First-principles data

According to r2SCAN+rVV10, Ba2Pt3AgSb4 (P-4m2) has a width of hyperbolic range of 0.00 eV and a mean interband ε2 from 800 to 2500 nm of 26.

According to DFT-r2SCAN, Sc5TiZn6 (Cmmm) has a shear modulus of 46.8 GPa, a Young's modulus of 119 GPa, a Poisson ratio of 0.27, a density of 5.12 g/cm³, a hydrostatic bulk modulus of 85.1 GPa and a universal anisotropy index of 2.0.

At the r2SCAN+rVV10 level, La2SnBi5 (Cmmm) shows a shear modulus of 14.0 GPa, a Young's modulus of 38.8 GPa, a Poisson ratio of 0.39, a density of 9.88 g/cm³, a hydrostatic bulk modulus of 58.2 GPa and a universal anisotropy index of 2.7.

According to r2SCAN+U shifted to the HSE06 gap, ZnVF6 (P-1) has a refractive index at 589 nm (at 56° from b) of 1.62, a refractive index at 589 nm (at 20° from a) of 1.65 and a refractive index at 589 nm (at 58° from c) of 1.65.

At the r2SCAN+rVV10 level, La5Sb4S (Immm) shows an elastic constant (C11) of 107 GPa, an elastic constant (C12) of 17.1 GPa, an elastic constant (C13) of 60.2 GPa, an elastic constant (C22) of 149 GPa, an elastic constant (C23) of 16.5 GPa and an elastic constant (C33) of 107 GPa.

According to r2SCAN+U, K2Mn3V2O8(OH)2 (C2/m) has an energy above hull of 0.0 meV/atom and a density of 3.48 g/cm³.

At the r2SCAN+U level, K3WCl2F6 (P-3m1) shows an energy above hull of 34 meV/atom and a density of 3.36 g/cm³.

At the DFT-r2SCAN level, Ba2NiPo3O12 (R-3m) shows a quadrupole coupling size (Ni) of 8.23 MHz, a highest NQR line (Ni) of 4.22 MHz, a field gradient Vzz (Po) of -40.9 ×10²¹ V/m² and a field gradient's asymmetry (Po) of 0.10.

According to DFT-r2SCAN, Fe2Rh4InAl (P4/mmm) has a field gradient Vzz (Al) of -0.05 ×10²¹ V/m², a field gradient's asymmetry (Al) of 0.00, a quadrupole coupling size (Al) of 0.193 MHz and a highest NQR line (Al) of 0.058 MHz.

According to DFT-r2SCAN, InB6As7 (R3) has a density of 5.430 g/cm³, a mean distance to the nearest neighbour of 2.109 Å, a lattice constant a of 9.295 Å, a lattice constant c of 8.635 Å and a mean distance from the In site to its 4 nearest neighbours of 2.496 Å.

According to DFT-HSE06, SrEu(CN2)Br2 (Cm) has a computed least direct gap of 3.27 eV.

At the r2SCAN+rVV10 shifted to the HSE06 gap level, BaAuScTe3 (P21/m) shows a refractive index at 589 nm (at 35° from a) of 3.60, a refractive index at 589 nm (along b) of 3.72 and a refractive index at 589 nm (at 51° from c) of 4.24.

According to DFT-r2SCAN, olivine-type Li2ZnCl4 has an electron mass (along b) of 0.52 m_e, an electron mass (along c) of 0.60 m_e and an electron mass (along a) of 0.65 m_e.

At the r2SCAN+rVV10 with HSE06 band edges level, SbI3 on WS2 (remark: this method failed a lab check: barrier for holes) shows a hole barrier from the lower sheet into the upper of 0.604 eV.

According to r2SCAN+rVV10 with HSE06 band edges, the 1L-ZrSe2/NbSe2 interface (remark: this method failed a lab check: a barrier's change between two contacts, against spectra) has an electron barrier of 0.751 eV and a hole barrier of 0.292 eV.

According to DFT-r2SCAN, CaZnGa2Al (I-4m2) has a computed band gap of 0.00 eV.

At the r2SCAN and HSE06 level, PtInF6 (P-1) shows a static permittivity of 5.8.

According to r2SCAN+rVV10, BaNiScSe3 (P-1) has an energy above hull of 37 meV/atom, a cohesive energy of 4.92 eV/atom and a density of 5.39 g/cm³.

According to r2SCAN+rVV10, Rb3Ce2ScTe6 (C2/m) has an energy above hull of 15 meV/atom, a cohesive energy of 4.12 eV/atom, a density of 4.94 g/cm³ and a formation energy with spin-orbit coupling of -1.579 eV/atom.

At the DFT-r2SCAN level, La6YIn2 (C2/m) shows a permittivity at 633 nm (ε1) of -12 and a permittivity at 633 nm (ε2) of 25.

At the DFT-HSE06 level, Li2AgBiBr6 (C2) shows a computed band gap of 3.62 eV.

According to DFT-r2SCAN, ScCoSb (F-43m) (remark: metallic, and in good metals electrons carry most of the heat) has a bulk over shear modulus of 1.54, a longitudinal sound speed of 5.15 km/s, a transverse sound speed of 3.04 km/s, a mean sound speed of 3.37 km/s, a Debye temperature of 376 K and a minimum lattice thermal conductivity of 0.88 W/(m K).

According to r2SCAN+rVV10 with HSE06 band edges, a lithium-on-magnesium substitution in MgCdTeSe (R3m) (at the allowed chemical potentials that minimize its formation energy) has a formation energy with Fermi level at valence band top (charge 0) of 0.55 eV and a formation energy with Fermi level at valence band top (charge -1) of 0.66 eV.

According to rVV10, CdAsSe3 (R-3) has an elastic constant C33 of 34.44 GPa, an elastic constant C44 of 9.08 GPa and a Poisson's ratio (Hill average) of 0.300.

According to r2SCAN+rVV10, a MgO(100)/ZrGeO4(112) junction, lattice match 2 has a work of separation of 1.43 J/m², a shortest distance across of 1.93 Å and an interface dipole of -1.35 eV.

Experiment gives SiP (Cmc21) a band gap of 1.71 eV. According to HSE06+D3(BJ), SiP (P-3m1) has a computed band gap of 0.78 eV.

According to DFT-r2SCAN, ZnFeSnO4(011) (Imma) (terminated by half a plane of Sn, with Zn beneath) has a moment within spheres of topmost atoms (Fe) of 3.54 μB.

According to DFT-r2SCAN, the random-alloy phase of Cu3As0.375Sb0.625Se4 (I-42m) has an energy of formation of -0.22 eV per atom.

At the DFT-r2SCAN level, Sc3PbB (Pm-3m) shows a states at Fermi level with spin-orbit coupling of 0.22 per eV per atom.

According to DFT-HSE06, TlSr2NdCu2O7 (Pmm2) (remark: 4f moments left out) has a sizes of the largest moments within atomic spheres (Cu) of 0.68 μB.

According to PET-MAD-S 1.6 (machine-learned potential), Cs2AuCl (Cmcm) has a volume of 41.6 Å³ per atom.

According to DFT-r2SCAN, W8Mn (I4/mmm) has a field gradient Vzz (Mn) of -0.92 ×10²¹ V/m², a field gradient's asymmetry (Mn) of 0.00, a quadrupole coupling size (Mn) of 7.34 MHz and a highest NQR line (Mn) of 2.20 MHz.